Simulation summary

Task: estimate the r2SCAN meta-GGA result for Ca3BN3 in P4/mmm.
Answer: mean linear expansion coefficient α at 1000 K 13.8 ppm/K

Q: What does r2SCAN+rVV10 shifted to the HSE06 gap give for C10H11N3O2 in P-1?
A: The refractive index n (λ → ∞) is 2.01, the high-frequency dielectric constant is 4.05, the refractive index at 589 nm is 2.56, the birefringence Δn at long wavelengths is 0.979, the Δn(589 nm) is 2.010 and the optical absorption edge at 1 μm⁻¹ (direct transitions only) is 2.24 eV.

Q: What does r2SCAN + SOC give for Hg₄N₆O₁₉Pb₂ in #227?
A: The valence-band spin-splitting energy is 0.00 meV, the k-linear spin-splitting coefficient of the valence band is 0.00 eV Å, the energy separation of the spin-split conduction bands is 0.00 meV and the conduction band spin splitting parameter αc is 0.00 eV Å.

Q: What does r2SCAN meta-GGA give for AuBCaPt₂ in #129?
A: The theoretical energy band gap is 0.00 eV.

Q: What does HSE06 hybrid DFT give for AuMoV₂ in #123?
A: The K0 is 215 GPa.

Task: estimate the r2SCAN+rVV10 with HSE06 band edges result for I-43m Li3NbO4(110) on Fd-3m Mg2GeO4(110).
Answer: valence band step from Mg₂GeO₄ to Li₃NbO₄ 0.26 eV and conduction band step from Mg₂GeO₄ to Li₃NbO₄ 0.49 eV

Task: estimate the AM05 result for CdCuNaS₂ in #156 (external pressure of 3 GPa).
Answer: theoretical smallest direct gap 0.226 eV

Task: estimate the r2SCAN+rVV10 result for an As₄Ba₃(100) slab in #43 (As termination above As and 3 Ba).
Answer: specific surface energy 0.57 J/m2

Q: What does r2SCAN meta-GGA give for ordered SrNiAs₀.₅P₀.₅ in #187?
A: The interband ε2 at 3 eV is 5.1 and the interband ε2 at 5 eV is 4.5.

Q: What does r2SCAN+rVV10 give for AlBa₂Pd₂ in #166?
A: The CIELAB lightness L* is 71, the CIE 1976 a* coordinate is 8, the CIE 1976 b* coordinate is 0.00 and the C* (CIELAB color) is 8.

Task: estimate the r2SCAN meta-GGA result for N₂NbV in #44 (+1.2% [001] uniaxial strain).
Answer: average DOS within approximately ±0.2 eV of the Fermi level 0.120 states/eV per atom, strain energy per atom 2.218 meV atom⁻¹ and uniaxial stress (tension positive) 6.092 GPa

Q: What does r2SCAN meta-GGA give for spinel Co₂CuSe₄?
A: The 450 nm reflectance is 41 %, the 550 nm reflectance is 47 %, the 633 nm reflectance is 45 % and the 650 nm reflectance is 45 %.

Q: What does r2SCAN + SOC give for conduction electrons in BiInPd₂Zr₂ in #122 (remark: The undoped crystal's own electrons and holes change the coefficient by 10 μV/K or more up to 10¹⁹ per cm³ at 600 K and up to 10²⁰ at 900 K, and the second set's often at heavier doping and lower temperature too. Those values hang on the gap, and on giving electrons and holes the same relaxation time. HSE06 gives these bands a gap of 0.56 eV)?
A: The Seebeck coefficient α for a doping density of 1e+18/cm³ at 900 K is -130 uV/K, the Seebeck coefficient α for a doping density of 1e+19/cm³ at 900 K is -205 uV/K, the Seebeck coefficient α for a doping density of 1e+20/cm³ at 900 K is -287 uV/K and the Seebeck coefficient α for a doping density of 1e+21/cm³ at 900 K is -125 uV/K.

Q: What does r2SCAN+U give for a random alloy of V0.9Ti0.1O2 in Pnma?
A: The average magnitude of the local V spin moment (atomic spheres) is 0.80 μB.

Q: What does r2SCAN meta-GGA give for AuCuNi₂Sn₄ in #164?
A: The average DOS within approximately ±0.2 eV of the Fermi level is 0.403 states/eV per atom, the arithmetic mean of the Voigt and Reuss shear moduli is 44.08 GPa, the E_Hill is 116.5 GPa, the elastic modulus C11 is 154.4 GPa, the elastic modulus C12 is 92.00 GPa and the elastic modulus C13 is 77.30 GPa.

Task: estimate the r2SCAN+rVV10 shifted to the HSE06 gap result for Br₆CaInNa in #163.
Answer: n(E ⊥ c) at 589 nm 1.90 and refractive index along the c axis at 589 nm 1.89

Q: What does r2SCAN meta-GGA give for S₂SrZn in #62?
A: The distance to the convex hull is 82 meV atom⁻¹, the E_coh is 3.93 eV per atom and the mass per unit volume is 3.80 g/cc.

Q: What does DFT (PBEsol) give for LiAlSe2 in I-42d?
A: The theoretical smallest direct gap is 2.906 eV.
In experiments on LiAlSe2 (Pna21), the band gap is 3.6 eV (powder, optical band gap).

Q: What does r2SCAN meta-GGA give for Y2HfO5 in Pnma?
A: The Vzz(Hf) is -25.1 ×10²¹ V/m², the Hf-site field-gradient asymmetry parameter is 0.53, the Hf quadrupolar coupling magnitude is 2049 MHz and the highest-frequency Hf NQR line is 426 MHz.

Task: estimate the r2SCAN meta-GGA result for GaHfNi₂ in #194.
Answer: CIELAB lightness L* 70, CIE 1976 a* coordinate -2, CIE 1976 b* coordinate -3 and C* (CIELAB color) 3

Q: What does r2SCAN meta-GGA give for La₄NNi₂ in #12?
A: The ħω_p (intraband, unscreened) is 2.51 eV, the lowest principal unscreened plasma frequency is 2.26 eV, the ħω of the lowest plasmon is 11.28 eV, the αs (opaque sample) is 45 %, the visible transmittance T_vis at a film thickness of 10 nm is 28 % and the width of the photon-energy range with hyperbolic dispersion is 0.00 eV.

Q: What does r2SCAN meta-GGA give for Al₂FeMn in #123 (-1% equibiaxial strain in (100)) (remark: without LO-TO splitting)?
A: The highest Γ-point phonon frequency is 334 cm-1.

Q: What does B3LYP give for Br₂CaH₄Se₂ in #12?
A: The frequency of the lowest Γ-point optical mode (negative values denote imaginary frequencies) is -289.9 cm-1.

Q: What does r2SCAN+rVV10 shifted to the HSE06 gap give for C₁₆H₁₁NOS in #9?
A: The refractive index at 589 nm for light polarized at 19° to a is 1.70, the refractive index for 589 nm light polarised parallel to the b-axis is 2.13 and the principal index of refraction at λ = 589 nm with vibration direction 45° from c is 2.24.

Q: What does r2SCAN+rVV10 give for Cl₆KMgRh in #149?
A: The theoretical direct band gap is 2.29 eV.

Q: What does r2SCAN+rVV10 give for P63/mmc V2AlC(0001) on R3m MoS2(0001) (remark: this method failed a lab check: work of separation)?
A: The work per unit area to separate the interface into two free surfaces is 2.27 J/m2.

Q: What does r2SCAN+rVV10 give for C12H21NO2 in Cc?
A: The E(VB) − E(VB−1) is 0.01 eV.

Q: What does r2SCAN meta-GGA give for BaCu₂Rh in #160?
A: The resistivity–mean free path product along the worst axis is 57.3 ×10⁻¹⁶ Ω m².

Task: estimate the r2SCAN+rVV10 shifted to the HSE06 gap result for C₂₀H₁₈N₂O₆ in #2.
Answer: theoretical offset of the absorption onset above the band gap 0.10 eV, optical absorption edge at 10 μm⁻¹ (direct transitions only) 0.87 eV and maximum theoretical PV efficiency for a 0.5-micrometer-thick absorber (direct absorption only) 14.7 %

Q: What does r2SCAN + SOC give for AsBePSn in #24 (remark: The undoped crystal's own electrons and holes change the coefficient by 10 μV/K or more up to 10¹⁸ per cm³ at 900 K, and the second set's often at heavier doping and lower temperature too. Those values hang on the gap, and on giving electrons and holes the same relaxation time. r2SCAN usually makes a gap too narrow. HSE06 gives these bands a gap of 1.33 eV)?
A: The Seebeck coefficient S (undoped, DOS scattering, 600 K) is 326 uV/K and the Seebeck coefficient S (undoped, DOS scattering, 900 K) is 160 uV/K.

Task: estimate the OFR2 result for Zr3NbGa2C2 in P-3m1 (P-3m1 order with 17% unlike pairs).
Answer: average DOS within approximately ±0.4 eV of the Fermi level 0.366 states/eV per atom

Q: What does HSE06 + SOC give for conduction electrons in ottemannite ditin trisulfide?
A: The Seebeck coefficient α for a doping density of 1e+18/cm³ at room temperature is -612 uV/K, the Seebeck coefficient α for a doping density of 1e+19/cm³ at room temperature is -413 uV/K, the Seebeck coefficient α for a doping density of 1e+20/cm³ at room temperature is -217 uV/K and the Seebeck coefficient α for a doping density of 1e+21/cm³ at room temperature is -52 uV/K.